Task: estimate the PBEsol+DMFT result for the (100) facet of VTi2O6 (space group Pnnm) (slab thickness = 4.7 Å).
Answer: max. long-lived d moment (PM state) 0.898 μ_B and largest instantaneous d-shell magnetic moment 1.566 μ_B

Q: What does r2SCAN+U give for Cr2MgO4 (space group Fd-3m)?
A: The spin magnetic moment μ_S on the chromium atom is 2.44 μ_B.
When it is measured, the ordered moment is 2.63 μB (for Cr, 4.2 K).

Q: What does DFT (r2SCAN) give for Ga2Pd3La (space group P6/mmm)?
A: The bulk resistivity times mean free path along the axis where the product is largest is 20.1 ×10⁻¹⁶ Ω m².

Q: What does DFT-PBEsol give for BiAgSiSe4 (space group C2) (I-4 configuration)?
A: The average volume per atom is 26.4 Å^3/atom.

Q: What does hybrid DFT (HSE06) give for Ga4InP5 (space group R3m)?
A: The calculated smallest direct gap is 2.052 eV.

Q: What does DFT (r2SCAN) give for Ba2PuO2(AsO4)2 (space group C2/m)?
A: The effective density of states in the valence band at 300 K is 3.2e+20 cm^-3, the energy separation to the next valence band of the same spin is 0.13 eV and the energy separation between the spin-up and spin-down valence-band maxima is 0.40 eV.

Task: estimate the DFT (r2SCAN) result for CuLi3P3 (space group C2/m).
Answer: average volume per atom 14.9 Å^3/atom

Task: estimate the r2SCAN+rVV10 with HSE06 band edges result for interstitial H in BiS2 (space group C2/m) (in the growth that favours it most).
Answer: defect formation energy of the +1 charge state for E_F at the valence band edge 0.37 eV and defect formation energy of the -1 charge state for E_F at the valence band edge 2.85 eV

Task: estimate the Boltzmann equation in r2SCAN+rVV10 result for CuAu-ordered GaAlAs2 (space group P-4m2).
Answer: wave-like tunneling fraction of the lattice thermal conductivity at 300 K from the Boltzmann transport equation with r2SCAN 0.00 %, highest-to-lowest directional ratio of lattice thermal conductivity κ_l at 300 K obtained by solving the BTE with r2SCAN force constants 1.17, smallest principal value of the lattice thermal conductivity tensor at 300 K from the Boltzmann transport equation with r²SCAN 40.15 W/(m·K), mean relative phonon linewidth at 300 K (BTE, r2SCAN) 0.30 % and mean phonon thermal conductivity κ_ph at 300 K calculated using r2SCAN with van der Waals corrections 44.6 W/(m·K)
Experiment gives Al0.5Ga0.5As (alloy, F-43m) a thermal conductivity of 11 W/(m K) (alloy).

Task: estimate the hybrid DFT (HSE06) result for ScBiO3 (space group R3c).
Answer: calculated band gap 4.26 eV

Q: What does hybrid DFT (HSE06) give for TaMnCa2O6 (space group P21/m)?
A: The calculated band gap is 2.45 eV.

Task: estimate the r2SCAN+rVV10 result for C8H9BF5NS (space group P-1).
Answer: calculated E_g^dir 3.78 eV

Q: What does r2SCAN+rVV10 give for Na2MnGe2Se6 (space group I4/mcm) (at 300 K)?
A: The frequency below which phonons contribute 50% of κ_L in 100 nm grains is 32 cm-1 and the frequency below which phonons contribute 90% of κ_L in 100 nm grains is 118 cm-1.

Q: What does r2SCAN+rVV10 with HSE06 band edges give for Al_Zn in Zn2CdMg2Te5 (space group I-4m2) (under the most favorable growth conditions for the defect) (remark: further charges may be stable)?
A: The defect formation energy at mid-gap is 0.08 eV.

Task: estimate the DFT (r2SCAN) result for Ac2PtZn3 (space group Pmm2).
Answer: reflectance dip wavelength 420 nm and dip reflectivity R_dip 36 %

Task: estimate the evGW0+BSE result for Li3PS3 (space group R3m).
Answer: exciton binding energy (lowest direct state) 0.917 eV, lowest optically allowed excitonic transition energy 3.803 eV and n_BSE(589 nm) 2.221

Q: What does r2SCAN+rVV10 give for MnAc6Si2S14 (space group P3)?
A: The heat of formation is -2.05 eV/atom.

Task: estimate the SevenNet-l3i5 (machine-learned potential) result for antiperovskite Sr3SnO (space group Pm-3m).
Answer: min. optical phonon freq. at Γ (imag. as negative) 67.07 cm-1

Task: estimate the DFT (r2SCAN) result for Co5NiIr6 (space group Immm).
Answer: Co 3d contribution to N(E_F) in states per eV per Co atom 0.63, Ni 3d contribution to N(E_F) in states per eV per Ni atom 0.61 and Ir 5d contribution to N(E_F) in states per eV per Ir atom 0.78

Q: What does DFT (r2SCAN) give for the (101) facet of Co3Fe2Mn2 (space group I4/mmm) (slab thickness = 8.2 Å)?
A: The electron work function is 3.89 eV.

Task: estimate the DFT (r2SCAN) result for the 193Ir Mössbauer effect in Ga2IrEu (space group Cmcm).
Answer: chemical isomer shift of Ir relative to iridium metal 0.88 mm/s

Q: What does DFT (r2SCAN) give for AlRhMg2 (space group P4mm)?
A: The Rh 4d contribution to N(E_F) in states per eV per Rh atom is 0.48 and the Al 3p contribution to N(E_F) in states per eV per Al atom is 0.37.

Q: What does DFT-PBEsol give for In2KF7 (space group Cmmm)?
A: The average volume per atom is 15.1 Å^3/atom.
As measured, In2KF7 (P21/m) has a volume of 14.44 Å³/atom (diffraction).

Q: What does r2SCAN+rVV10 give for a film of zinc diarsenide (100) (P21/c) on lanthanum fluorosulfide (101) (P4/nmm)?
A: The work of interfacial separation is 0.48 J/m^2, the shortest film–substrate distance is 2.55 angstrom and the interface dipole (ID) is 0.17 eV.